Laboratory data

In the laboratory, SrMg2 (P63/mmc, 12 atoms per cell, diffraction) shows a conventional cell volume of 376.8 Å³.